First-principles data

We ran r2SCAN on LiIrGe (space group No. 129) and found that its V/N is 16.8 Å³ per atom.

We ran r2SCAN on RaNiMn2O6 (space group No. 12) and found that its V/N is 13.8 Å³ per atom.

We ran r2SCAN on nickel monoaluminide (space group No. 187) and found that its V/N is 12.2 Å³ per atom. Experiment gives NiAl (Pm-3m) a volume of 11.96 Å³/atom (diffraction).

When magnesium chlorite (space group No. 4) is calculated with r2SCAN+rVV10, the V/N is 14.1 Å³ per atom.

We ran r2SCAN on ordered Ga0.5Al0.5Sb (space group No. 115) and found that its V/N is 29.2 Å³ per atom.

When dicalcium ferrite (space group No. 25) is calculated with r2SCAN+U, the V/N is 12.1 Å³ per atom. Measurements on Ca2Fe2O5 (Pnma) find a volume of 12.46 Å³/atom (300 K, diffraction).

We ran r2SCAN on Ra3Sr (space group No. 194) and found that its V/N is 69.6 Å³ per atom.

We ran PBEsol on zinc-blende ZnS and found that its V/N is 19.2 Å³ per atom. As measured, ZnS (F-43m) has a volume of 19.84 Å³/atom (diffraction).

We ran r2SCAN on LaRh2P2 (space group P4/nmm) and found that its V/N is 17.0 Å³ per atom.

We ran r2SCAN on rock-salt TiC (space group Fm-3m) (+0.8% biaxial strain in the (001) plane) and found that its V/N is 10.3 Å³ per atom. In the lab, unstrained TiC (Fm-3m) shows a volume of 10.13 Å³/atom (diffraction).

When Y2AsO4(N3) (space group P-1) is calculated with r2SCAN+rVV10, the V/N is 14.2 Å³ per atom.

When K2NiF4-type strontium orthotitanate (-2% biaxial strain parallel to (001)) is calculated with PET-MAD-S 1.6 (machine-learned potential), the V/N is 13.3 Å³ per atom. In experiments on unstrained Sr2TiO4 (I4/mmm), the volume is 13.58 Å³/atom (diffraction).

When Hf11Ge5O32 (space group No. 81) is calculated with r2SCAN, the V/N is 10.7 Å³ per atom.

We ran PW91 on Li3Ga2 (space group No. 166) and found that its V/N is 15.3 Å³ per atom. Measurements on it find a volume of 15.30 Å³/atom (diffraction).

When Zr3TiN4 (space group Pm-3m) is calculated with LDA, the V/N is 11.1 Å³ per atom.

When thortveitite-type zinc pyrovanadate is calculated with r2SCAN+rVV10, the V/N is 11.9 Å³ per atom. In experiments on Zn2V2O7 (C2/m), the volume is 12.71 Å³/atom (diffraction).

We ran r2SCAN+rVV10 on LiAsF6·3H2O (space group No. 186) and found that its V/N is 9.2 Å³ per atom.

We ran r2SCAN+rVV10 on Mg3NF3 (space group No. 221) and found that its V/N is 10.5 Å³ per atom. Experimentally, Mg3NF3 (Pm-3m) has a volume of 10.71 Å³/atom (diffraction).

When Ba(OH)2·H2O (space group Pmc21) is calculated with r2SCAN+rVV10, the V/N is 10.3 Å³ per atom.

When D022 TaGa3 (+2.4% biaxial strain parallel to (001)) is calculated with PBE, the V/N is 16.8 Å³ per atom. Experimentally, unstrained TaGa3 (I4/mmm) has a volume of 16.05 Å³/atom (diffraction).

When gray tin (tin) is calculated with PBE, the V/N is 37.3 Å³ per atom. Experiment gives it a volume of 34.19 Å³/atom (diffraction).

When LaLuHgCd (space group No. 216) is calculated with r2SCAN, the V/N is 27.2 Å³ per atom.

We ran CHGNet 0.3.0 (machine-learned potential) on tetragonal cesium superoxide and found that its V/N is 25.5 Å³ per atom. As measured, it has a volume of 24.55 Å³/atom (diffraction).

We ran r2SCAN on KTa(BO3)2 (space group No. 148) and found that its V/N is 12.5 Å³ per atom.

When ZrCu4Cd (space group No. 216) is calculated with PBE, the V/N is 14.8 Å³ per atom.

When rock-salt strontium sulfide (space group No. 225) (+1% uniaxial deformation along [001]) is calculated with PBEsol, the V/N is 26.8 Å³ per atom. In experiments on unstrained SrS (Fm-3m), the volume is 27.27 Å³/atom (diffraction).

When HfOsIrSn (space group No. 216) is calculated with PBE, the V/N is 17.4 Å³ per atom.

When Tl2OsBr6 (space group No. 139) is calculated with r2SCAN+rVV10, the V/N is 29.3 Å³ per atom.

We ran LDA on rock-salt vanadium carbide and found that its V/N is 8.5 Å³ per atom. Experiment gives VC (Fm-3m) a volume of 9.14 Å³/atom (diffraction).

We ran r2SCAN on LiEuCl3 (space group No. 62) and found that its V/N is 21.7 Å³ per atom.

When HfNF (space group No. 9) is calculated with r2SCAN, the V/N is 14.2 Å³ per atom.

When CdSbO3 (space group No. 146) is calculated with r2SCAN+D4, the V/N is 13.4 Å³ per atom.